Computed values

| formula | space group | case | method | remark | result | experiment |
|---|---|---|---|---|---|---|
| SmZnGa | P63/mmc | - | r2SCAN | - | volume 21.1 Å³ per atom | - |
| BrFSn | Cmce | - | r2SCAN+rVV10 | - | density 5.22 g/cm³; energy above competing phases 9 meV/atom; cohesive energy 3.59 eV/atom | - |
| Lu2O5Tc | C2/m | - | r2SCAN | - | net moment 0.25 μB per atom | - |
| CaH4O6 | P-1 | non-spin-polarized | r2SCAN | - | density 1.91 g/cm³; cohesive energy 3.52 eV/atom | CaH4O6 (α, monoclinic): density = 2.553 g/cm³ (X-ray density) |
| KNa2S4Ta | P-421c | - | HSE06 | - | calculated least direct gap 3.35 eV | - |
| AsGaIn2P2 | I-4m2 | - | PBEsol | - | volume 24.4 Å³ per atom | - |
| Ag2TeBr6 | R-3 | - | r2SCAN+D4 | - | calculated band gap 2.20 eV | - |
| BaIr2P2 | I4/mmm | - | PET-OMAD-S (machine-learned potential) | - | lowest optical phonon at the zone centre (negative if imaginary) 81.52 cm⁻¹ | - |
| Sr2Cu3Au | P6/mmm | - | r2SCAN | - | density 6.79 g/cm³; cohesive energy 3.38 eV/atom; states at Fermi level 0.342 per eV per atom | - |
| Ni2TlS2 | I4/mmm | - | PBEsol | - | energy of formation -0.38 eV per atom | - |
| MoO4Pb | I41/amd | gap: own, wavelength: 589, thickness: 500 | r2SCAN with independent particles and r2SCAN's gap | - | electronic permittivity by independent particles 4.80 | - |
| half-Heusler HfPtGe | F-43m | - | PBEsol | - | Poisson's ratio (Hill average) 0.324; longitudinal speed of sound in a polycrystal 4.406 km/s; transverse speed of sound in a polycrystal 2.250 km/s; elastic Debye temperature 281.1 K | - |
| Cu2KO4Y | P4/mmm | - | r2SCAN | - | density 5.10 g/cm³; energy above competing phases 4 meV/atom; cohesive energy 4.91 eV/atom | - |
| LuTe2Tl | R3m | - | r2SCAN+rVV10 | - | density 7.88 g/cm³; energy above competing phases 15 meV/atom; cohesive energy 4.10 eV/atom | LuTe2Tl (α-NaFeO2 type, R-3m): density = 7.73 g/cm³ (X-ray density) |
| anti-Ruddlesden-Popper Ca4OSb2 | I4/mmm | - | r2SCAN, of the electrons alone, at long wavelengths | - | birefringence 0.104; refractive index 2.776 | - |
| scheelite LuO4V | - | - | HSE06 | - | calculated band gap 4.18 eV | LuO4V (I41/amd): band gap = 3.79 eV (normal-incidence reflectance maximum) |
| HI3Na4 | Pm-3m | - | PBE | doubtful: the cell and its end members may not have kept one structure | energy of mixing from NaI and NaH in the Fm-3m structure 111.8 meV/atom | - |
| RbSeO2F | Pc | - | r2SCAN | - | net moment 0.00 μB per atom | - |
| AlF3He | P-62m | - | HSE06 | - | calculated least direct gap 11.62 eV | - |
| Li13Mg8Cu15Sb4 | P-3m1 | no spin | r2SCAN | - | density 4.45 g/cm³; cohesive energy 2.88 eV/atom; states at Fermi level 0.243 per eV per atom | - |
| AlOBr | Pca21 | - | r2SCAN+rVV10 | - | density 3.42 g/cm³; energy above competing phases 29 meV/atom; cohesive energy 5.09 eV/atom | - |
| Ni2P2Yb | I4/mmm | - | PBEsol | - | resistivity at 300 K of a square wire 8 nm wide 15.9 μΩ cm | - |
| YAlN2 | P3m1 | at 3 GPa | PET-OMAD-S (machine-learned potential) | without LO-TO splitting | top optical phonon 717 cm⁻¹ | - |
| Hg4SeTe3 | P-43m | - | Stillinger-Weber (force field) | - | lowest optical phonon at the zone centre (negative if imaginary) 53.43 cm⁻¹ | - |
| Li2CaZrO4 | I-4m2 | - | r2SCAN | - | net moment 0.00 μB per atom | - |
| AlF4Na | P21/m | - | r2SCAN | - | density 3.14 g/cm³; energy above competing phases 33 meV/atom; cohesive energy 4.94 eV/atom | - |
| Fe2TiSi | Fm-3m | (110) surface, no spin | r2SCAN+rVV10 | - | surface energy 3.34 J/m² | - |
| KRuS2 | I-42d | - | r2SCAN | - | volume 23.9 Å³ per atom | - |
| AuCdNb4 | Cmmm | - | r2SCAN | - | energy of formation -0.08 eV per atom | - |
| Cu3IO | Pm-3m | - | r2SCAN | - | density of states within about 0.2 eV of the Fermi level 0.177 states/eV per atom | - |
| YZn5 | P6/mmm | - | PBEsol with the coupling to phonons | - | Sommerfeld coefficient γ 6.38 mJ/(mol K²) | - |
| α-ClCs | Pm-3m | - | PBEsol | - | share of the positive part of the expansion at 300 K that modes with a negative Grüneisen parameter cancel, by PBEsol 0.0 % | - |